Task: estimate the HSE06+D3(BJ) result for HgI in Cmme.
Answer: calculated band-gap energy 0.00 eV
When HgI (I4/mmm) is measured, the band gap is 2.37 eV (at 300 K, by optical absorption, on a single crystal).

Q: What does r²SCAN+U give for majindeite (Mo3Mg2O8)?
A: The density is 5.19 g/cm3.

Task: estimate the r2SCAN result for cubic Zr3Mg3N in No. 227.
Answer: electric field gradient Vzz at Zr -6.75 ×10²¹ V/m², Zr-site field-gradient asymmetry parameter 0.18, magnitude of e²qQ/h at the Zr site 28.7 MHz, Zr NQR frequency ν_NQR (highest line) 8.56 MHz and electric field gradient Vzz at N 0.02 ×10²¹ V/m²

Task: estimate the r²SCAN+U+rVV10 result for hübnerite (WMnO4).
Answer: average volume per atom 11.5 Å3/atom
In the lab, WMnO4 (P2/c) shows a volume of 11.53 Å³/atom (diffraction).

Task: estimate the HSE06 result for Nb5Bi in Cmmm.
Answer: formation energy -0.04 eV atom⁻¹

Q: What does r²SCAN + SOC give for triclinic H2Cl2Br2 in No. 2?
A: The band gap Eg including spin-orbit coupling (r2SCAN) is 2.51 eV.

Q: What does r2SCAN give for a film of PdSn4 on GaN(0001)?
A: The specific interfacial energy is 1.18 J/m².

Task: estimate the r²SCAN+rVV10 result for monoclinic Tl8Br4Cl3F in No. 12.
Answer: average volume of thallium atoms by Bader partitioning 31.7 Å^3, average volume of bromine atoms by Bader partitioning 38.8 Å^3, average volume of chlorine atoms by Bader partitioning 31.1 Å^3 and average volume of fluorine atoms by Bader partitioning 17.0 Å^3

Task: estimate the HSE06 result for Pb_{Bi} in monoclinic BiHSe2O6 in No. 9 (remark: further charges may be stable).
Answer: (+/-) defect level above the top of the valence band 1.07 eV and (+/-) defect level below the bottom of the conduction band 3.81 eV

Q: What does r²SCAN+D3(BJ) give for monoclinic InAt3 in No. 12?
A: The reciprocal of the direction-averaged inverse hole effective mass is 0.960 m0.

Q: What does r2SCAN give for orthorhombic Mo3Al2O12?
A: The pressure derivative of the highest mode frequency is 6.4 cm-1/GPa, the Grüneisen parameter γi of the highest-wavenumber mode is 0.30 and the bulk modulus of elasticity is 50 GPa.

Q: What does r2SCAN give for orthorhombic Ag2GeTeS2 in No. 44?
A: The r2SCAN Eg w/o SOC is 0.42 eV.

Q: What does PBEsol give for MgHfPtZn in P42/mmc (remark: doubtful)?
A: The energy difference ΔE with respect to the F-43m ordered configuration is 31.95 meV atom⁻¹.

Task: estimate the r²SCAN+rVV10 with HSE06 band edges result for H_{i} in monoclinic Ge2P2S6 in No. 7.
Answer: (+/-) defect level above the top of the valence band 1.45 eV and (+/-) defect level below the bottom of the conduction band 1.45 eV

Q: What does PBEsol give for NaBa2Cu3S5 in C2/m?
A: The lattice constant a is 16.313 Å, the b is 5.456 Å, the unit-cell edge length c is 10.246 Å and the beta is 98.48 deg.

Q: What does r²SCAN+rVV10 give for a cubic SnTe(100)/orthorhombic Ba2ZnSb2(010) stack?
A: The work of separation is 0.673 J/m², the shortest nearest-neighbour distance across the interface is 3.07 Å and the interfacial dipole shift is 1.51 eV.